Simulation summary

* hexagonal Y10Ge3Sb3 (P-62m): r²SCAN (ρλ)_max (worst transport axis) 33.0 ×10⁻¹⁶ Ω m²
* triclinic Ce2Rh2Ga (P-1): r²SCAN orbital-resolved DOS at EF for Ce 5d (eV⁻¹ per Ce atom) 0.58, orbital-resolved DOS at EF for Ce 4f (eV⁻¹ per Ce atom) 1.40, orbital-resolved DOS at EF for Rh 4d (eV⁻¹ per Rh atom) 0.25, orbital-resolved DOS at EF for Ga 4s (eV⁻¹ per Ga atom) 0.052, orbital-resolved DOS at EF for Ga 4p (eV⁻¹ per Ga atom) 0.39
* hexagonal ZrAuZn4 (P6/mmm): r²SCAN shear modulus μ 46.6 GPa, elastic modulus (E) 123 GPa, Poisson ratio (ν) 0.32, density 9.52 g/cm^3, modulus of hydrostatic compression 117 GPa, universal anisotropy factor AU 0.71
* tetragonal YPt2GaGe (P4/nmm): r²SCAN (remark: elastically unstable) density 11.3 g/cm^3
* LaPtO3 (Pbcm), (100) surface, ending in LaO2 over O: r²SCAN calculated electronic band gap of the surface 0.00 eV
* tetragonal Sr2La4Bi3O2 (I4/mmm): r2SCAN+rVV10 average QTAIM atomic volume of Sr 21.6 Å3, average QTAIM atomic volume of La 24.1 Å3, average QTAIM atomic volume of Bi 52.1 Å3, average QTAIM atomic volume of O 15.4 Å3
* Se (Cmcm): LDA atomic volume 27 Å³ per atom; vs measured: Se (P21/c): volume = 30.28 Å³/atom (diffraction)
* orthorhombic BaNiSi (Cmce): r²SCAN Vzz at the Ba nucleus -9.32 ×10²¹ V/m², η of the EFG at Ba 0.04, magnitude of CQ(Ba) 53.2 MHz, highest NQR transition frequency for Ba 26.6 MHz, Vzz at the Ni nucleus 1.34 ×10²¹ V/m², η of the EFG at Ni 0.94